Calculations on NaCl-type YbS with vdW-DF-cx yield an isotropic shear modulus of 56.5 GPa, an isotropic Young's modulus of 134 GPa, an isotropic Poisson's ratio of 0.183, an elastic constant C11 of 195 GPa, an elastic constant C12 of 8.1 GPa and an elastic constant C13 of 8.1 GPa.
With revPBE, we obtain for calcite CaCO3 (space group R-3c) an isotropic shear modulus of 30.3 GPa, an isotropic Young's modulus of 78.9 GPa, an isotropic Poisson's ratio of 0.301, an elastic constant C11 of 132 GPa, an elastic constant C12 of 49.6 GPa and an elastic constant C13 of 44.0 GPa. As measured, CaCO3 (R-3c) has a shear modulus of 32 GPa (295 K, Voigt-Reuss-Hill average of measured elastic constants), a Young's modulus of 88.3 GPa (polycrystal, pressed powder compact, 8 um particles, extrapolated to zero porosity, beam bending), a Poisson's ratio of 0.31 (calcite), a C11 of 144 GPa (calcite), a C12 of 53.9 GPa (calcite) and a C13 of 51.2 GPa (calcite, single crystal).
With AM05, we obtain for spinel Cr2ZnS4 (space group No. 227) an isotropic shear modulus of 39.1 GPa, an isotropic Young's modulus of 103 GPa, an isotropic Poisson's ratio of 0.315, an elastic constant C11 of 139 GPa, an elastic constant C12 of 69.5 GPa and an elastic constant C13 of 69.5 GPa.
With r2SCAN meta-GGA, we obtain for chalcopyrite AlCuS2 an isotropic shear modulus of 38.3 GPa, an isotropic Young's modulus of 100 GPa, an isotropic Poisson's ratio of 0.311, an elastic constant C11 of 118 GPa, an elastic constant C12 of 69.9 GPa and an elastic constant C13 of 73.7 GPa.
With r2SCAN meta-GGA, we obtain for tetragonal CsPb2Br5 (space group I4/mcm) an isotropic shear modulus of 8.99 GPa, an isotropic Young's modulus of 22.4 GPa, an isotropic Poisson's ratio of 0.248, an elastic constant C11 of 32.0 GPa, an elastic constant C12 of 19.2 GPa and an elastic constant C13 of 7.8 GPa.
Calculations on rhombohedral LaAlO3 (space group R-3c) with vdW-DF2 yield an isotropic shear modulus of 100 GPa, an isotropic Young's modulus of 251 GPa, an isotropic Poisson's ratio of 0.253, an elastic constant C11 of 311 GPa, an elastic constant C12 of 111 GPa and an elastic constant C13 of 79.5 GPa. In experiments on LaAlO3 (R-3c), the C11 is 337 GPa (Brillouin scattering and ultrasound), the C12 is 151 GPa (Brillouin scattering and ultrasound) and the C13 is 93 GPa (Brillouin scattering and ultrasound).
Calculations on cyanospinel K2ZnC4N4 with BEEF-vdW yield an isotropic shear modulus of 4.15 GPa, an isotropic Young's modulus of 11.6 GPa, an isotropic Poisson's ratio of 0.393, an elastic constant C11 of 25.1 GPa, an elastic constant C12 of 14.4 GPa and an elastic constant C13 of 14.4 GPa.
Calculations on hexagonal La2O3 (space group P-3m1) with r²SCAN0 yield an isotropic shear modulus of 46.1 GPa, an isotropic Young's modulus of 123 GPa, an isotropic Poisson's ratio of 0.339, an elastic constant C11 of 225 GPa, an elastic constant C12 of 132 GPa and an elastic constant C13 of 88.5 GPa.
Calculations on cubic SrF2 with r²SCAN0 yield an isotropic shear modulus of 37.4 GPa, an isotropic Young's modulus of 96.6 GPa, an isotropic Poisson's ratio of 0.291, an elastic constant C11 of 132 GPa, an elastic constant C12 of 49.4 GPa and an elastic constant C13 of 49.4 GPa. Measurements on SrF2 (Fm-3m) find a shear modulus of 34.6 GPa (300 K, Hill average of single-crystal elastic constants), a Young's modulus of 88 GPa (298 K), a Poisson's ratio of 0.287 (300 K, Hill average of single-crystal elastic constants), a C11 of 124.6 GPa (single crystal, 300 K) and a C12 of 43.05 GPa (fluorite, single crystal, 300 K, ultrasonic).
Calculations on CsCl-type AlRu with rVV10 yield an isotropic shear modulus of 103 GPa, an isotropic Young's modulus of 265 GPa, an isotropic Poisson's ratio of 0.279, an elastic constant C11 of 309 GPa, an elastic constant C12 of 144 GPa and an elastic constant C13 of 144 GPa. When it is measured, the shear modulus is 106 GPa (polycrystal, experimental column of Table 8), the Young's modulus is 267 GPa and the Poisson's ratio is 0.28 (polycrystal, experimental column of Table 8).
Calculations on galenobismutite (Bi2PbS4) with revTPSS yield an isotropic shear modulus of 26.9 GPa, an isotropic Young's modulus of 69.2 GPa, an isotropic Poisson's ratio of 0.284, an elastic constant C11 of 81.1 GPa, an elastic constant C12 of 36.5 GPa and an elastic constant C13 of 31.5 GPa.
Calculations on NiCeC2 (space group No. 38) with r²SCAN+D4 yield an isotropic shear modulus of 87.2 GPa, an isotropic Young's modulus of 218 GPa, an isotropic Poisson's ratio of 0.247, an elastic constant C11 of 197 GPa, an elastic constant C12 of 68.2 GPa and an elastic constant C13 of 80.1 GPa.
With PBE0, we obtain for AlZr3 (space group No. 221) an isotropic shear modulus of 61.3 GPa, an isotropic Young's modulus of 154 GPa, an isotropic Poisson's ratio of 0.254, an elastic constant C11 of 167 GPa, an elastic constant C12 of 72.9 GPa and an elastic constant C13 of 72.9 GPa. In the lab, it shows a Young's modulus of 135 GPa (L1_2).
With LAK, we obtain for bertrandite (Be4Si2O9H2) an isotropic shear modulus of 80.4 GPa, an isotropic Young's modulus of 182 GPa, an isotropic Poisson's ratio of 0.134, an elastic constant C11 of 237 GPa, an elastic constant C12 of 16.4 GPa and an elastic constant C13 of 30.3 GPa.
Calculations on VHoO4 (space group No. 141) with r2SCAN meta-GGA yield an isotropic shear modulus of 56.1 GPa, an isotropic Young's modulus of 149 GPa, an isotropic Poisson's ratio of 0.331, an elastic constant C11 of 270 GPa, an elastic constant C12 of 52.8 GPa and an elastic constant C13 of 92.1 GPa. Experiment gives it a C11 of 246.4 GPa.
With rev-vdW-DF2, we obtain for diamond-cubic Ge (space group Fd-3m) an isotropic shear modulus of 46.1 GPa, an isotropic Young's modulus of 111 GPa, an isotropic Poisson's ratio of 0.199, an elastic constant C11 of 106 GPa, an elastic constant C12 of 38.8 GPa and an elastic constant C13 of 38.8 GPa. Experiment gives it a shear modulus of 52 GPa (300 K, sqrt(C44(C11-C12)/2) from single-crystal constants), a Young's modulus of 132 GPa, a Poisson's ratio of 0.278 (cubic), a C11 of 128.8 GPa (300 K) and a C12 of 48.3 GPa (single crystal, 298 K).
Calculations on NdPO4 (space group P21/c) with revPBE yield an isotropic shear modulus of 47.7 GPa, an isotropic Young's modulus of 123 GPa, an isotropic Poisson's ratio of 0.292, an elastic constant C11 of 218 GPa, an elastic constant C12 of 68.1 GPa and an elastic constant C13 of 74.3 GPa. When it is measured, the shear modulus is 61 GPa (monazite) and the Young's modulus is 157 GPa (monazite).
Calculations on Mg7Si4O16H2 (space group No. 5) with rev-vdW-DF2 yield an isotropic shear modulus of 89.5 GPa, an isotropic Young's modulus of 221 GPa and an isotropic Poisson's ratio of 0.232.
With revPBE, we obtain for hexagonal WC an isotropic shear modulus of 276 GPa, an isotropic Young's modulus of 666 GPa, an isotropic Poisson's ratio of 0.206, an elastic constant C11 of 686 GPa, an elastic constant C12 of 224 GPa and an elastic constant C13 of 166 GPa. When it is measured, the shear modulus is 282 GPa (hexagonal), the Young's modulus is 720 GPa (298 K), the Poisson's ratio is 0.22 (298 K), the C11 is 720 GPa (single crystal, ultrasonic pulse-echo), the C12 is 254 GPa (single crystal) and the C13 is 267 GPa (single crystal).
With revPBE+D3, we obtain for ZnBaF4 (space group No. 36) an isotropic shear modulus of 22.4 GPa, an isotropic Young's modulus of 58.9 GPa, an isotropic Poisson's ratio of 0.318, an elastic constant C11 of 116 GPa, an elastic constant C12 of 39.1 GPa and an elastic constant C13 of 57.5 GPa.
Calculations on Ni2YB2C (space group No. 139) with vdW-DF2 yield an isotropic shear modulus of 63.6 GPa, an isotropic Young's modulus of 168 GPa, an isotropic Poisson's ratio of 0.320, an elastic constant C11 of 238 GPa, an elastic constant C12 of 115 GPa and an elastic constant C13 of 116 GPa. In experiments on it, the C11 is 284 GPa (300 K, time of flight), the C12 is 157 GPa (single crystal, 300 K, resonant ultrasound spectroscopy) and the C13 is 125 GPa (single crystal, 300 K, resonant ultrasound spectroscopy).
Calculations on palmierite-type Sr3P2O8 with HSE06+D3 yield an isotropic shear modulus of 53.3 GPa, an isotropic Young's modulus of 136 GPa, an isotropic Poisson's ratio of 0.276, an elastic constant C11 of 167 GPa, an elastic constant C12 of 66.6 GPa and an elastic constant C13 of 58.0 GPa.